Calculated properties

| compound | symmetry | system | method | calculated bandgap [eV] | expt. |
|---|---|---|---|---|---|
| KInS | P2_1/m, monoclinic | ε_biax = +3% in the (001) plane | OFR2 | 0.92 | - |
| WSSe | P3m1, trigonal | - | HISS+SOC | 1.17 | WSSe (P3m1): optical gap 1.9 eV (film, 1 layer, 0 K, photoluminescence) |